First-principles data

Formula  Space group  System  experimental value  Theory  Bulk modulus K [GPa]
beryllium zinc selenide BeZnSe2  R3m  +0.5% biaxial strain in the (0001) plane  -  GGA-PBEsol  69
In3GaN4  P-4m2  -  -  PET-OMAD-S (machine-learned potential)  140
scandium aluminum gallium nitride ScAl2GaN4  R-3m  -  -  PET-OMat-S (machine-learned potential)  219
HgZnSSe  P3m1  -  -  Stillinger-Weber (force field)  68
scandium titanium vanadium boride ScTiV2B6  Amm2  -  -  r²SCAN  248
zinc-blende BAs  -  -2.4% biaxial strain in the (001) plane  unstrained BAs (cubic, F-43m): bulk modulus = 148 GPa  GGA-PBEsol  163
AlB2-type YB2  P6/mmm  -  -  PET-OMat-S (machine-learned potential)  150
matlockite PbClF  -  -  -  r²SCAN  54
RbO3I  R3m  -  -  PET-OMAD-S (machine-learned potential)  25
Ta2TcRh intermetallic  Fm-3m  -  -  r²SCAN  255
H2CdO2  P-3m1  -2.4% biaxial strain in the (0001) plane  unstrained H2CdO2 (P-3m1): bulk modulus = 37.6 GPa (powder, 300 K, X-ray diffraction in a diamond anvil cell)  PBE+D3(BJ)  53
In3BSb4  P-43m  -  -  GGA-PBEsol  52
GaBP2  P3m1  -  -  GGA-PBEsol  112
barium tantalum selenide BaTa2Se4  Cmm2  -  -  r²SCAN  69
SiGe  R-3m  -  -  PET-OMAD-S (machine-learned potential)  76
In6PAs2Sb3  Pm  -  -  PET-MAD-S 1.6 (machine-learned potential)  50